Formula & Case & Method & Remark & Magnetic moment per atom [μB/atom] & experiment \\
\hline
ilmenite nickel(II) titanate & -1.5% uniaxial strain along [0001], other dimensions held & rVV10+U+SOC & not the ground state & 0.40 & unstrained NiTiO3 (R-3): saturation moment per atom = 0.446 μB (in a saturating field, 1.5 K, pulsed-field magnetisation) \\